First-principles data

We ran r²SCAN shifted to the HSE06 gap on cubic Sr2OsH6 (space group Fm-3m) and found that its absorption threshold for vertical transitions at α = 10 μm⁻¹ is 4.90 eV, its α_dir(589 nm) is 0.00 per μm and its theoretical maximum power conversion efficiency of a 0.5 μm thick solar cell from direct absorption is 0.0 %.
When orthorhombic CaPtGeSi (space group Cmcm) is calculated with DFT (r2SCAN), the plasma energy is 4.94 eV, the root-mean-square Fermi velocity is 7.02 ×10⁵ m/s, the electrical resistivity times electron MFP is 15.4 ×10⁻¹⁶ Ω m², the smallest intraband plasma frequency is 3.30 eV, the maximum plasma energy ħω_p is 5.87 eV and the figure of merit ρλ along the optimal transport axis is 10.5 ×10⁻¹⁶ Ω m².
When ZnIn2 (space group Fm-3m) is calculated with DFT (r2SCAN), the average Bader charge of Zn is -0.25 e and the average Bader charge of In is 0.13 e.
We ran DFT (PBEsol) on Nb-site Sc (8-fold site) in rhombohedral Nb3Ru4In (space group R-3m) (1/12 substitution) and found that its N(E) within ~0.4 eV of EF is 0.868 states/eV per atom.
We ran DFT (r2SCAN) on 119Sn Mössbauer spectroscopy of monoclinic LaCuSnS3 (space group P2_1/m) and found that its tin isomer shift referenced to SnO2 or CaSnO3 is 3.77 mm/s, its Sn quadrupole splitting is 1.50 mm/s, its tin electric field gradient (Vzz) is -18.1 ×10²¹ V/m² and its ηQ(Sn) is 0.05.
When orthorhombic Ca6GaGe2 (space group Immm) is calculated with DFT (r2SCAN), the number of electrons per f.u. not assigned to any atom is 0.55.
When hexagonal dysprosium hydroxide is calculated with DFT (r2SCAN) (remark: without LO-TO splitting), the highest phonon wavenumber at q = 0 (without LO–TO splitting) is 3798 1/cm. As measured, it has a highest zone-centre phonon of 3600 cm⁻¹ (powder, Raman).
We ran r²SCAN+rVV10 on CuHfSnS3 (space group Pmma) and found that its abs(CQ) for Hf is 583 MHz, its max. NQR freq. (Hf) is 124 MHz, its tin electric field gradient (Vzz) is -27.0 ×10²¹ V/m² and its ηQ(Sn) is 0.14.
We ran r²SCAN with HSE06 band edges on an Au interstitial in α-germanium (in the growth regime where the defect forms most readily) and found that its formation energy (charge +3, Fermi level at VBM) is 3.15 eV, its formation energy (charge +2, Fermi level at VBM) is 2.86 eV, its formation energy (charge +1, Fermi level at VBM) is 2.38 eV and its formation energy (charge 0, Fermi level at VBM) is 3.14 eV.
We ran r²SCAN+rVV10 on AgSn3Se4 (space group I4/mmm) and found that its density of electronic states at εF is 0.35 per eV per atom.
We ran hybrid DFT (HSE06) on monoclinic Sc2TlInSe4 (space group P2/m) (remark: doubtful) and found that its me* is 0.86 m_e.
When orthorhombic NbRu6Ga5 (space group Cmmm) is calculated with DFT (r2SCAN), the 4p orbital population per Ga atom (occupied states) is 2.1 and the gallium 4p band centre (filled states only, Fermi level at zero) is -3.80 eV.
When CaCu2Si8O20 (space group P-421c) is calculated with DFT (r2SCAN), the average Bader charge of Ca is 1.67 e, the average Bader charge of Cu is 1.40 e, the average Bader charge of Si is 3.35 e and the average Bader charge of O is -1.56 e.
When Ba3Al2Sb4 (space group C2/m) is calculated with r²SCAN+rVV10, the Ba 5d partial density of states at the Fermi level per eV per Ba atom is 0.022, the Al 3p partial density of states at the Fermi level per eV per Al atom is 0.021, the Sb 5s partial density of states at the Fermi level per eV per Sb atom is 0.003 and the Sb 5p partial density of states at the Fermi level per eV per Sb atom is 0.047.
We ran DFT (r2SCAN) on tetragonal MgCu5Ge2 (space group P4/mmm) and found that its density of electronic states at εF is 0.21 per eV per atom.
When Sr3Cu2O5 (space group Immm) is calculated with hybrid DFT (HSE06), the mean atomic volume is 14.0 Å³ per atom.
We ran r²SCAN+U on rhombohedral SrCo3(CO3)4 (space group R3) (remark: Some of its fitted couplings may be false, so none of these values can be relied on) and found that its θCW is -7.1 K.
When MgPd5Bi (space group P4/mmm) is calculated with DFT (r2SCAN), the mean Mg Bader volume is 5.4 Å^3, the mean Pd Bader volume is 19.0 Å^3 and the mean Bi Bader volume is 21.9 Å^3.
We ran r²SCAN+SOC on orthorhombic Fe6NiRh (space group Cmmm) and found that its MCA constant is 0.43 MJ/m³, its magnetocrystalline energy is 0.038 meV per magnetic atom, its magnetocrystalline anisotropy field μ₀H_A is 0.47 T, its κ (magnetic hardness) is 0.32, its theoretical maximum energy product is 689 kJ/m³ and its spin-only magnetisation is 2.30 T.
When tetragonal C8H24MnN2Se10Sn4 (space group I-4) is calculated with r²SCAN+rVV10, the mean atomic spin moment of manganese including its induced spin density is 5 μB.
We ran PBEsol, with the gap widened to HSE06's on AlGeO3 (space group P-31m) and found that its optical dielectric constant ε∞ with the gap opened to match HSE06 is 3.2 and its static dielectric constant with the band gap corrected to the HSE06 value is 7.9.
When Pr vacancy in NaPrO2 (space group I41/amd) is calculated with r²SCAN with HSE06 band edges, the PL FWHM (300 K, electron capture, initial charge -2) is 0.59 eV.
When orthorhombic KBeP (space group Pnma) is calculated with DFT (r2SCAN), the me* is 1.40 m_e.
We ran DFT (r2SCAN) on MgRh2RuO6 (space group R3) and found that its shortest Mg–O bond length is 1.99 Å, its shortest Ru–O bond length is 1.99 Å and its shortest Rh–O bond length is 2.03 Å.
When tetragonal Co8Al (space group I4/mmm) is calculated with DFT (r2SCAN), the L* value is 84, the redness (a*) is 0.00, the b* value is 5 and the chroma C* is 5.
We ran DFT (r2SCAN) on rhombohedral GaSiP (space group R3m) and found that its ρ is 3.53 g/cm³, its energy above the convex hull of competing phases is 28 meV atom⁻¹ and its atomisation energy per atom is 3.95 eV atom⁻¹.
When tetragonal Ba2TiSnS6 (space group P4mm) (-1.6% (001) biaxial strain) is calculated with DFT-LDA (remark: doubtful: it relaxed to a cell whose proportions differ from the given one's by over 8%), the theoretical energy band gap is 0.00 eV.
We ran DFT (r2SCAN) on tetragonal Co2PdPt9 (space group P4/mmm) and found that its DOS(EF) (with SOC) is 0.88 per eV per atom.
When Ba2Zn6Ge3 (space group P-62m) is calculated with anisotropic Eliashberg theory in r²SCAN, the anisotropic Eliashberg Tc (r2SCAN, with any spin-orbit correction) is 2.0 K.
When hexagonal YNi3Ga2 (space group P6/mmm) is calculated with DFT (r2SCAN), the max. phonon frequency is 320 1/cm, the average phonon frequency is 170 1/cm, the Debye temperature θD from the average phonon frequency is 325 K, the largest phonon DOS gap is 0 1/cm, the zero-point energy is 31.5 meV atom⁻¹ and the isochoric specific heat capacity (298 K) is 0.348 J/(g K).
When Nb2Ru3Ir3 (space group Pmmm) is calculated with DFT (r2SCAN), the 4d orbital population per Nb atom (occupied states) is 4.1, the niobium 4d band centre (filled states only, Fermi level at zero) is -3.14 eV, the 4d orbital population per Ru atom (occupied states) is 7.2, the ruthenium 4d band centre (filled states only, Fermi level at zero) is -2.65 eV, the 5d orbital population per Ir atom (occupied states) is 7.8 and the iridium 5d band centre (filled states only, Fermi level at zero) is -3.35 eV.
When the rhombohedral CuRhO2(10-14)/chalcopyrite AgAlTe2(101) interface is calculated with r²SCAN+rVV10, the smallest cross-interface atomic separation is 1.77 Å.